First-principles data

Crystal  Symmetry  Case  Functional  Remark  Result  experimental value
beta-tellurium dioxide  -  -  r²SCAN  -  energy of formation -1.06 eV per atom  formation enthalpy = -320.7 kJ/mol (powder, 298.15 K, acid-solution calorimetry in 5 N HCl)
trigonal SnPb₅S₅Se  P3m1  +3.6% biaxial strain in the (0001) plane  GGA-PBEsol  -  lowest optical phonon at the zone centre (negative if imaginary) -40.11 cm⁻¹  -
trigonal Zn₂Cu₂Mg₃P₄  P3̄m1  -  r²SCAN+SOC  The undoped crystal's own electrons and holes change the coefficient by 10 μV/K or more up to 10²⁰ per cm³ at 300 K, up to 10²⁰ at 600 K and up to 10²⁰ at 900 K, and the second set's often at heavier doping and lower temperature too. Those values, of which some even have their sign reversed, hang on the overlap, and on giving electrons and holes the same relaxation time. r2SCAN can close a real gap. HSE06 gives these bands a gap of 0.13 eV  undoped Seebeck coefficient with scattering by density of states (300 K) 26 μV/K; undoped Seebeck coefficient with scattering by density of states (600 K) 35 μV/K; undoped Seebeck coefficient with scattering by density of states (900 K) 32 μV/K  -
orthorhombic InAsS₃  Cmc2₁  electrons  HSE06+SOC  -  highest power factor over relaxation time (300 K) 6.1 ×10¹⁰ W/(m K² s); highest power factor over relaxation time (600 K) 21 ×10¹⁰ W/(m K² s); highest power factor over relaxation time (900 K) 43 ×10¹⁰ W/(m K² s)  -
(001) orthorhombic NiZrGe surface  Pnma  10.9 Å film  r²SCAN  -  calculated band gap 0.00 eV  -
orthorhombic AlYb₂Ge₃  Pnma  -  r²SCAN  -  plasma frequency 1.81 eV; rms Fermi velocity 2.00 ×10⁵ m/s; resistivity times mean free path 32.9 ×10⁻¹⁶ Ω m²; lowest plasma frequency 1.40 eV; highest plasma frequency 2.42 eV; resistivity times mean free path along best axis 19.5 ×10⁻¹⁶ Ω m²  -
Mn2Ru  Cmcm  -  r²SCAN  -  states at the Fermi level 0.37 per eV per atom  -
hexagonal tungsten carbide  -  +3% biaxial strain in the (11-20) plane  PET-MAD-S 1.6 (machine-learned potential)  -  lowest optical phonon at the zone centre (negative if imaginary) 523.0 cm⁻¹  -